First-principles data

Sb₂O₂(SO₄) (P2₁2₁2), hole transport; HSE06+SOC; highest power factor normalised by the relaxation time at 300 K 17 ×10¹⁰ W/(m K² s); highest power factor normalised by the relaxation time at 600 K 31 ×10¹⁰ W/(m K² s); highest power factor normalised by the relaxation time at 900 K 38 ×10¹⁰ W/(m K² s)
TiCu2Al (Fm-3m), +2% biaxial strain in the (110) plane; PET-OMAD-S (machine-learned potential); lowest zone-centre optic mode frequency (negative when imaginary) 113.3 cm⁻¹
ε-iron monosilicide (P2₁3); HSE; calculated energy band gap 0.00 eV [observed: band gap = 0.06 eV (electrical transport)]
Nb₆NiRu₅ (C2/m); r²SCAN; free-carrier plasma frequency 3.23 eV; RMS Fermi velocity 3.02 ×10⁵ m/s; figure of merit ρ0λ 16.1 ×10⁻¹⁶ Ω m²; lowest plasma frequency ωp 2.90 eV; highest plasma frequency ωp in any direction 3.50 eV; resistivity–mean free path product along the best axis 13.7 ×10⁻¹⁶ Ω m²
BaMg₁₀Ag₂ (Fmmm); r²SCAN; unscreened Drude ħω_p 4.57 eV; smallest eigenvalue of the unscreened plasma frequency tensor 4.08 eV; lowest plasmon frequency 9.81 eV; localised surface plasmon Q factor (−ε1/ε2) for 633 nm light 1.4; solar absorptivity of the opaque material 21 %; T_vis of a 10 nm film 27 %
Bi₃In₃S₈ (R-3m); r2SCAN+rVV10; bulk resistivity times mean free path along the axis where the product is largest 53.5 ×10⁻¹⁶ Ω m²
Cs₂NaInBr₄ (P2/m); r2SCAN+rVV10; normalized first moment of the occupied Br 4p projected density of states about the VBM -2.18 eV
thallium (Tl) (P6₃/mmc); HSE; compression modulus 31 GPa [observed: bulk modulus = 36.4 GPa (isothermal)]
B2 VTc (100) grown on cubic PbSe (100); r2SCAN+rVV10; shortest interatomic distance across the interface 2.64 Å
BaCa₂S₃ (P-3m1); GGA-PBEsol; formation energy per atom -2.15 eV per atom
Au₄Ag₂CdSn₂ (Cm); r2SCAN+SOC (remark: doubtful: it includes the strain energy of another functional's geometry); formation energy per atom -0.05 eV per atom
SrSn₄S₅ (Immm); vdW-DF2; formation energy per atom -0.96 eV per atom
Tl₃Pu₂VS₆ (C2/m); r²SCAN; magnetization 0.46 T; P(EF) 100 %
I-copper tungsten selenide(001) slab; r2SCAN+rVV10; surface ionization potential (IP) 5.43 eV
MgIrAsO₆(0001) slab (P-31c), outermost layer a half-occupied layer of Mg, subsurface 3 O; r²SCAN; Ir magnetic moment (topmost sites, within atomic spheres) 0.73 μ_B
HfTiRuRh (F-43m); r²SCAN; real permittivity ε′ at 633 nm 2.2; imaginary part of the relative permittivity at 633 nm 15
KGeBr3 (P21/m); r2SCAN+rVV10; distance to the convex hull 0.0 meV per atom; cohesion energy 3.05 eV per atom; ρ 3.65 g/cm3
iridium triarsenide (IrAs₃) (Im-3); r²SCAN; bulk/shear modulus ratio 1.48; speed of sound (longitudinal) 5.52 km/s; shear sound velocity 3.29 km/s; average sound velocity 3.64 km/s; Debye temperature TD 405 K; minimal lattice thermal conductivity (k_min) 0.94 W/(m·K)
Ta2FeAl3 (P63/mmc); r²SCAN; modulus of the Fe atomic spin moment with SO coupling 2.20 μ_B
Sc₆MgTe₂ (P-62m); r²SCAN; formation energy per atom -0.55 eV per atom
Cd₄S₃Se (P-4m2); GGA-PBEsol (remark: doubtful); ε∞ (isotropic average) 6.849; direction-averaged n(0) 2.617 [observed: CdSe0.25S0.75 (alloy, P63mc): refractive index = 2.32 (film, transmission)]
K₂AgAuO₂ (C2/m); r2SCAN+D3(BJ); atomic volume 24.5 Å^3/atom
hexagonal Zn (0001) grown on rhombohedral TlBiTe₂ (0001); r2SCAN+rVV10 (remark: this method failed a lab check: work of separation); work of separation 0.37 J m⁻²
rock-salt lead selenide, n-type conduction; HSE06+SOC; highest power factor normalised by the relaxation time at 300 K 5.0 ×10¹⁰ W/(m K² s); highest power factor normalised by the relaxation time at 600 K 20 ×10¹⁰ W/(m K² s); highest power factor normalised by the relaxation time at 900 K 43 ×10¹⁰ W/(m K² s)